We ran r²SCAN+SOC on double perovskite Sr$_{2}$CrTaO$_{6}$ and found that its magnetocrystalline anisotropy energy per unit volume is -0.029 MJ/m³ and its magnetocrystalline energy is -0.023 meV per magnetic atom.
When Na$_{5}$VCl$_{8}$ in Cmmm is calculated with r²SCAN+SOC, the magnetocrystalline anisotropy energy per unit volume is 0.0004 MJ/m³, the magnetocrystalline energy is 0.0009 meV per magnetic atom and the spin-only saturation magnetization μ₀M_s is 0.07 T.
When ScZrCo$_{10}$ in Pmmm is calculated with r²SCAN+SOC, the magnetocrystalline anisotropy energy per unit volume is 3.33 MJ/m³, the magnetocrystalline energy is 0.32 meV per magnetic atom, the μ₀H_K is 7.3 T, the magnetic hardness parameter √(K/(μ₀M_s²)) is 1.77, the theoretical limit of the magnetic energy product (BH)_max is 264 kJ/m³ and the spin-only saturation magnetization μ₀M_s is 1.15 T.
We ran r²SCAN+SOC on CrFe$_{4}$Pd$_{15}$ in P4/mmm and found that its magnetocrystalline anisotropy energy per unit volume is -0.38 MJ/m³, its magnetocrystalline energy is -0.14 meV per magnetic atom and its spin-only saturation magnetization μ₀M_s is 0.58 T.
We ran r²SCAN+SOC on VMn$_{2}$Co$_{5}$ in I4/mmm and found that its magnetocrystalline anisotropy energy per unit volume is -0.39 MJ/m³, its magnetocrystalline energy is -0.033 meV per magnetic atom and its spin-only saturation magnetization μ₀M_s is 1.87 T.
When CoB in I4$_{1}$/amd is calculated with r²SCAN+SOC, the magnetocrystalline anisotropy energy per unit volume is 0.35 MJ/m³, the magnetocrystalline energy is 0.034 meV per magnetic atom, the μ₀H_K is 3.8 T, the magnetic hardness parameter √(K/(μ₀M_s²)) is 2.84, the theoretical limit of the magnetic energy product (BH)_max is 11 kJ/m³ and the spin-only saturation magnetization μ₀M_s is 0.23 T.
When MnP$_{2}$S$_{6}$ in C2/c is calculated with r²SCAN+SOC, the magnetocrystalline anisotropy energy per unit volume is 0.025 MJ/m³ and the magnetocrystalline energy is 0.031 meV per magnetic atom.
We ran r²SCAN+SOC on ZrTi2Fe in P4/mmm and found that its magnetocrystalline anisotropy energy per unit volume is -0.33 MJ/m³ and its magnetocrystalline energy is -0.14 meV per magnetic atom.
We ran r²SCAN+SOC on Be$_{4}$MnSe$_{5}$ in I$\bar{4}$ and found that its magnetocrystalline anisotropy energy per unit volume is 0.0031 MJ/m³ and its magnetocrystalline energy is 0.0036 meV per magnetic atom.
When CoNi$_{4}$Ir$_{2}$ in C2/m is calculated with r²SCAN+SOC, the magnetocrystalline anisotropy energy per unit volume is 11.6 MJ/m³, the magnetocrystalline energy is 1.2 meV per magnetic atom, the μ₀H_K is 33 T, the magnetic hardness parameter √(K/(μ₀M_s²)) is 4.27, the theoretical limit of the magnetic energy product (BH)_max is 159 kJ/m³ and the spin-only saturation magnetization μ₀M_s is 0.89 T.
We ran r²SCAN+SOC on HgMnSe$_{2}$ in R$\bar{3}$m and found that its magnetocrystalline anisotropy energy per unit volume is 0.60 MJ/m³, its magnetocrystalline energy is 0.34 meV per magnetic atom, its μ₀H_K is 4.0 T, its magnetic hardness parameter √(K/(μ₀M_s²)) is 2.28, its theoretical limit of the magnetic energy product (BH)_max is 29 kJ/m³ and its spin-only saturation magnetization μ₀M_s is 0.38 T.
We ran r²SCAN+SOC on Li$_{8}$CoO$_{6}$ in P6$_{3}$cm and found that its magnetocrystalline anisotropy energy per unit volume is 0.029 MJ/m³, its magnetocrystalline energy is 0.025 meV per magnetic atom and its spin-only saturation magnetization μ₀M_s is 0.42 T.
We ran r²SCAN+SOC on paraelectric hexagonal YMnO$_{3}$ and found that its magnetocrystalline anisotropy energy per unit volume is -1.41 MJ/m³ and its magnetocrystalline energy is -0.55 meV per magnetic atom. Measurements on YMnO3 (hexagonal, P63cm) find a magnetic anisotropy constant of -3.2 MJ/m³ (single crystal, uniaxial K1, derived assuming g = 2.0 and very small K2, antiferromagnetic resonance).
We ran r²SCAN+SOC on ScTiCr$_{4}$ in I$\bar{4}$m2 and found that its magnetocrystalline anisotropy energy per unit volume is -0.38 MJ/m³ and its magnetocrystalline energy is -0.055 meV per magnetic atom.
We ran r²SCAN+SOC on CuCrHfS4 in Cm and found that its magnetocrystalline anisotropy energy per unit volume is 0.013 MJ/m³ and its magnetocrystalline energy is 0.011 meV per magnetic atom.
We ran r²SCAN+SOC on CsMnInBr$_{4}$ in P2$_{1}$/m and found that its magnetocrystalline anisotropy energy per unit volume is 0.036 MJ/m³ and its magnetocrystalline energy is 0.055 meV per magnetic atom.
We ran r²SCAN+SOC on Zr$_{3}$MnNi$_{8}$ in R3m and found that its magnetocrystalline anisotropy energy per unit volume is -0.14 MJ/m³, its magnetocrystalline energy is -0.14 meV per magnetic atom and its spin-only saturation magnetization μ₀M_s is 0.37 T.
When MgIn$_{2}$CrF$_{6}$ in I4/mmm is calculated with r²SCAN+SOC, the magnetocrystalline anisotropy energy per unit volume is -0.45 MJ/m³, the magnetocrystalline energy is -0.40 meV per magnetic atom and the spin-only saturation magnetization μ₀M_s is 0.33 T.
When MnNi$_{6}$Ge in P4/mmm is calculated with r²SCAN+SOC, the magnetocrystalline anisotropy energy per unit volume is -0.35 MJ/m³, the magnetocrystalline energy is -0.028 meV per magnetic atom and the spin-only saturation magnetization μ₀M_s is 0.85 T.
When Cr2C in P-3m1 is calculated with r²SCAN+SOC, the magnetocrystalline anisotropy energy per unit volume is 0.20 MJ/m³ and the magnetocrystalline energy is 0.019 meV per magnetic atom.
When PdTcI$_{6}$ in C2/m is calculated with r²SCAN+SOC, the magnetocrystalline anisotropy energy per unit volume is 1.95 MJ/m³ and the magnetocrystalline energy is 3.3 meV per magnetic atom.
We ran r²SCAN+SOC on K$_{2}$MnI$_{2}$Cl$_{2}$ in C2/m and found that its magnetocrystalline anisotropy energy per unit volume is 0.22 MJ/m³ and its magnetocrystalline energy is 0.31 meV per magnetic atom.
When CoNi$_{3}$ in I4/mmm is calculated with r²SCAN+SOC, the magnetocrystalline anisotropy energy per unit volume is 0.69 MJ/m³, the magnetocrystalline energy is 0.045 meV per magnetic atom, the μ₀H_K is 1.6 T, the magnetic hardness parameter √(K/(μ₀M_s²)) is 0.85, the theoretical limit of the magnetic energy product (BH)_max is 236 kJ/m³ and the spin-only saturation magnetization μ₀M_s is 1.09 T. In the lab, CoNi3 (alloy, Fm-3m) shows a saturation moment per atom of 0.9625 μB (magnetic induction).
When MgNi$_{9}$In$_{2}$ in R$\bar{3}$m is calculated with r²SCAN+SOC, the magnetocrystalline anisotropy energy per unit volume is -0.15 MJ/m³, the magnetocrystalline energy is -0.018 meV per magnetic atom and the spin-only saturation magnetization μ₀M_s is 0.28 T.
When Co$_{2}$WAl in P4/mmm is calculated with r²SCAN+SOC, the magnetocrystalline anisotropy energy per unit volume is 1.16 MJ/m³ and the magnetocrystalline energy is 0.18 meV per magnetic atom.
When Sr2PtN2 in I4/mmm is calculated with r²SCAN+SOC (remark: may be wrong, to judge by measurements), the magnetocrystalline anisotropy energy per unit volume is -40.7 MJ/m³ and the magnetocrystalline energy is -24 meV per magnetic atom.
We ran r²SCAN+SOC on Ca$_{2}$MnIr$_{4}$Si$_{3}$ in P$\bar{4}$m2 and found that its magnetocrystalline anisotropy energy per unit volume is -3.49 MJ/m³ and its magnetocrystalline energy is -3.7 meV per magnetic atom.
When Cr2NiB2 in P4/mbm is calculated with r²SCAN+SOC, the magnetocrystalline anisotropy energy per unit volume is -0.33 MJ/m³ and the magnetocrystalline energy is -0.046 meV per magnetic atom.
We ran r²SCAN+SOC on Na$_{2}$VBr$_{4}$ in Cmmm and found that its magnetocrystalline anisotropy energy per unit volume is 0.015 MJ/m³, its magnetocrystalline energy is 0.018 meV per magnetic atom and its spin-only saturation magnetization μ₀M_s is 0.18 T.
When Ca$_{2}$CrNbO$_{6}$ in I4/m is calculated with r²SCAN+SOC, the magnetocrystalline anisotropy energy per unit volume is -0.032 MJ/m³ and the magnetocrystalline energy is -0.023 meV per magnetic atom.
When YMnFeB$_{2}$ in I$\bar{4}$m2 is calculated with r²SCAN+SOC, the magnetocrystalline anisotropy energy per unit volume is 1.70 MJ/m³ and the magnetocrystalline energy is 0.33 meV per magnetic atom.
When HfTiCl6 in P-31c is calculated with r²SCAN+SOC, the magnetocrystalline anisotropy energy per unit volume is 0.020 MJ/m³ and the magnetocrystalline energy is 0.025 meV per magnetic atom.